First-principles data

TaMo7Ge4Si12 [P4/mmm]
functional: r2SCAN
volume: 14.4 Å³ per atom

Ta7Ag6 [R-3m]
functional: PET-OMAD-S (machine-learned potential)
volume: 17.1 Å³ per atom

CaBeP [P63/mmc]
functional: r2SCAN
volume: 17.0 Å³ per atom

KTaO3 [Cmmm]
functional: PET-OMat-S (machine-learned potential)
volume: 13.8 Å³ per atom
experiment: KTaO3 (Pm-3m): volume = 12.69 Å³/atom (298 K, diffraction)

BaV2O6 [C222]
functional: r²SCAN+rVV10
volume: 15.5 Å³ per atom

TiNb2In [P4/mmm]
functional: r2SCAN
volume: 18.3 Å³ per atom

Ba2Si3O8 [P21]
functional: rigid-ion Morse (force field)
volume: 16.1 Å³ per atom
experiment: volume = 15.67 Å³/atom (diffraction)

Y6SbAs2P3 [C2/m]
functional: r2SCAN
volume: 24.6 Å³ per atom

shandite-type Rh3Pb2Se2
functional: r2SCAN
volume: 20.1 Å³ per atom

CsScS2 [P63/mmc]
functional: MACE-MPA-0 (machine-learned potential)
volume: 26.2 Å³ per atom

Pd2Au2Zn [I4/mmm]
functional: r2SCAN
volume: 15.5 Å³ per atom

Sr2IrPt3Al4 [P-4m2]
functional: HSE06
volume: 19.3 Å³ per atom

Ag2FeGeSe4 [Pmn21]
functional: r2SCAN
volume: 24.8 Å³ per atom

RhPt2Sn [P4/mmm]
functional: r²SCAN+rVV10
volume: 15.7 Å³ per atom

Ag2AuZn [P4/mmm]
functional: r2SCAN
volume: 16.5 Å³ per atom

NaLiHfN2 [P3m1]
functional: r2SCAN
volume: 12.1 Å³ per atom

Ruddlesden-Popper Ba2ZrO4 [I4/mmm]
functional: r²SCAN0
volume: 16.7 Å³ per atom
experiment: volume = 17.16 Å³/atom (diffraction)

AgIn2AsSe2 [I-4m2]
functional: r²SCAN+rVV10
volume: 27.8 Å³ per atom

TbYNBr3 [C2/m]
functional: r²SCAN+rVV10
volume: 25.5 Å³ per atom

BeZn8In7P8S8 [R3m]
functional: B3LYP
volume: 23.2 Å³ per atom

La3IrZn [Fmmm]
functional: r2SCAN
volume: 26.8 Å³ per atom

SrPdGe3 [I4mm]
functional: PBEsol
volume: 20.2 Å³ per atom

C12H8Cl2N2O4S [P-1]
functional: r²SCAN+rVV10
volume: 11.6 Å³ per atom

Cd2TeS [P-4m2]
functional: r²SCAN+rVV10
volume: 29.5 Å³ per atom